Computed values

According to GGA-PBE, Al<sub>4</sub>P<sub>3</sub>As [Amm2] has a lowest optical phonon frequency at Γ (imaginary shown as negative) of 86.91 cm^-1. As measured, LiCoO2 (R-3m) has a thermal conductivity of 4 W/(m K) (polycrystal, 280 K, steady-state). At the GGA-PBEsol level, HT-LCO shows a lowest optical phonon frequency at Γ (imaginary shown as negative) of 247.2 cm^-1, a lattice thermal conductivity (κ<sub>xx</sub> + κ<sub>yy</sub> + κ<sub>zz</sub>)/3 at 300 K of 28.98 W m⁻¹ K⁻¹, a κ<sub>ph</sub>(300 K) perpendicular to the c axis of 39.71 W m⁻¹ K⁻¹, a κ<sub>L</sub> along the c axis at 300 K of 7.513 W m⁻¹ K⁻¹ and a directionally averaged lattice thermal conductivity at 300 K without isotope scattering of 29.49 W m⁻¹ K⁻¹. At the SevenNet-l3i5 (machine-learned potential) level, TiHfCN [P3m1] shows a lowest optical phonon frequency at Γ (imaginary shown as negative) of 186.6 cm^-1. At the PET-OMAD-S (machine-learned potential) level, YGaPb [F-43m] shows a lowest optical phonon frequency at Γ (imaginary shown as negative) of 92.80 cm^-1. At the PET-OMat-S (machine-learned potential) level, NbMo<sub>2</sub>TiO<sub>8</sub> [Pmmm] (remark: doubtful: it relaxed to a cell whose proportions differ from the given one's by over 8%) shows a lowest optical phonon frequency at Γ (imaginary shown as negative) of -154.0 cm^-1. According to GGA-PBEsol, Cu<sub>2</sub>TaTi [Pmmm] has a lowest optical phonon frequency at Γ (imaginary shown as negative) of 107.9 cm^-1, an electron-phonon coupling constant λ of 0.646 and an electron MFP at 300 K of 3.831 nm. According to GGA-PBEsol, antifluorite Li<sub>2</sub>Te [Fm-3m] (uniaxially strained by +2.4% along [111]) has a lowest optical phonon frequency at Γ (imaginary shown as negative) of 238.3 cm^-1, a lattice thermal conductivity (κ<sub>xx</sub> + κ<sub>yy</sub> + κ<sub>zz</sub>)/3 at 300 K of 7.063 W m⁻¹ K⁻¹, a κ<sub>ph</sub>(300 K) perpendicular to the c axis of 7.075 W m⁻¹ K⁻¹, a κ<sub>L</sub> along the c axis at 300 K of 7.040 W m⁻¹ K⁻¹ and a directionally averaged lattice thermal conductivity at 300 K without isotope scattering of 7.540 W m⁻¹ K⁻¹. According to GGA-PBEsol, HgCd<sub>2</sub>SSe<sub>2</sub> [I-4m2] has a lowest optical phonon frequency at Γ (imaginary shown as negative) of 25.65 cm^-1. At the GGA-PBE level, Al<sub>2</sub>GaAsSb<sub>2</sub> [Pm] shows a lowest optical phonon frequency at Γ (imaginary shown as negative) of 47.12 cm^-1. According to GGA-PBEsol, BaAlGe [I41md] has a lowest optical phonon frequency at Γ (imaginary shown as negative) of 74.32 cm^-1. At the GGA-PBEsol level, fluorite-type LuH2 [Fm-3m] shows a lowest optical phonon frequency at Γ (imaginary shown as negative) of 996.9 cm^-1, an electron-phonon coupling constant λ of 0.271 and an electron MFP at 300 K of 11.77 nm. According to GGA-PBEsol, Sn<sub>3</sub>Au [Pm-3m] has a lowest optical phonon frequency at Γ (imaginary shown as negative) of 14.82 cm^-1.